Computed values

[HSE06 hybrid DFT] NbNi6Sn [P4/mmm]: calculated electronic band gap = 0.00 eV
[HSE06 hybrid DFT] BiGa2CrO6 [C2/c]: calculated electronic band gap = 3.70 eV
[r2SCAN meta-GGA] Hf3Au4Si2 [P-62m]: calculated electronic band gap = 0.00 eV
[DFT-LDA] BrSSb [P3m1]: calculated electronic band gap = 1.15 eV [measured: BrSSb (Pnma): optical gap = 2.2 eV (approximate, light absorption)]
[HSE06 hybrid DFT] ordered Mg0.5Zn0.5O [Pna2_1]: calculated electronic band gap = 3.89 eV [measured: Mg0.5Zn0.5O (alloy, P63mc): band gap = 4.5 eV (film)]
[r2SCAN meta-GGA] Ru5Ta [P-62m]: calculated electronic band gap = 0.00 eV
[r²SCAN+rVV10] Ge3La8SSe4 [R-3m]: calculated electronic band gap = 0.00 eV
[r2SCAN meta-GGA] Pt3Rh4 [Imm2]: calculated electronic band gap = 0.00 eV
[PBEsol+DMFT] Co6Pt5Ti [Cmmm]: calculated electronic band gap = 0.00 eV
[BEEF-vdW] AgAu2Ca3PSb2 [Amm2]: calculated electronic band gap = 0.00 eV
[r²SCAN+rVV10] Cl4Si [P2_1/c]: calculated electronic band gap = 6.21 eV
[r²SCAN+rVV10] CeK2PbS4 [P2/m]: calculated electronic band gap = 0.62 eV
[HSE06 hybrid DFT] AlIn2P3 [I-4m2]: calculated electronic band gap = 2.10 eV
[evGW@r²SCAN] CaO4W [I4_1/a]: calculated electronic band gap = 7.09 eV
[DD-r²SCANH] C3Cl3N3 [C2/c], at 8 GPa: calculated electronic band gap = 5.88 eV
[HSE06 hybrid DFT] Ag2Al2S3Se [C2]: calculated electronic band gap = 2.92 eV